Calculated properties

Mg2Au3Zn2 (Cmmm)
functional: DFT (r2SCAN)
calculated band-gap energy: 0.0 eV

In₂MoO₅ (Cc)
functional: DFT (r2SCAN)
calculated band-gap energy: 0.1 eV

C₁₇H₁₀N₂O₄ (P-1)
functional: hybrid DFT (HSE06)
calculated band-gap energy: 3.9 eV

ScNb₄S₈ (P6₃/mmc)
functional: hybrid DFT (HSE06)
calculated band-gap energy: 0.0 eV

Lu₂CdS₄ thiospinel
functional: hybrid DFT (HSE06)
calculated band-gap energy: 2.1 eV
expt.: band gap = 2.5 eV (powder, 300 K, optical)

Nb2O3F3 (Cmm2)
functional: hybrid DFT (HSE06)
calculated band-gap energy: 1.6 eV

ScZrN2 (R-3m), (11-20) surface, 6.4 Å film
functional: DFT (r2SCAN)
calculated band-gap energy: 0.0 eV

Ba₃Ta₂O₈ (R-3m)
functional: hybrid DFT (HSE06)
calculated band-gap energy: 6.1 eV

Al2AsP (I-42d)
functional: G0W0 with spin-orbit coupling
calculated band-gap energy: 2.5 eV

Mn₃TiO₆ (P1)
functional: hybrid DFT (HSE06)
calculated band-gap energy: 1.4 eV

Pt3O4 (Pm-3n)
functional: DFT (r2SCAN)
calculated band-gap energy: 0.0 eV

α-tin monosulfide, at 1 GPa
functional: v2-sregTM
calculated band-gap energy: 0.9 eV
expt.: SnS (Pnma) at ambient pressure: band gap = 1.06 eV (single crystal, 300 K, indirect, XPS and IPES)

Cr(Se₂O₅)(SeO₄) (Cc)
functional: hybrid DFT (HSE06)
calculated band-gap energy: 1.7 eV

ordered SiS₁.₅Se₀.₅ (P1)
functional: BEEF-vdW
calculated band-gap energy: 2.7 eV

LuScN₂ (R-3m)
functional: hybrid DFT (HSE06)
calculated band-gap energy: 0.8 eV

RbTaSBr₄ (C2)
functional: HSE06+D3
remark: doubtful: it relaxed to a cell whose proportions differ from the given one's by over 8%
calculated band-gap energy: 3.3 eV

Na₂B₂S₅ (Pnma)
functional: DFT (r2SCAN)
calculated band-gap energy: 2.9 eV

chalcostibite copper antimony disulfide (Pnma)
functional: sX-LDA
calculated band-gap energy: 1.5 eV
expt.: band gap = 1.5 eV (direct, p-type)

Ba₅SrIn₃ (P6₃/mcm)
functional: DFT (r2SCAN)
calculated band-gap energy: 0.0 eV

Sn₄O(PO₄)₂ (P2₁/c)
functional: hybrid DFT (HSE06)
calculated band-gap energy: 4.1 eV

Mg₂TiGeSe₆ (R3)
functional: hybrid DFT (HSE06)
calculated band-gap energy: 0.4 eV

C₅H₅ClISb (P2₁/m)
functional: r²SCAN+D3(BJ)-ATM
calculated band-gap energy: 1.6 eV

MnCuGa₂ (P4/mmm)
functional: DFT-PBEsol
calculated band-gap energy: 0.0 eV

YInSeS (R3m)
functional: r²SCAN+rVV10
calculated band-gap energy: 1.1 eV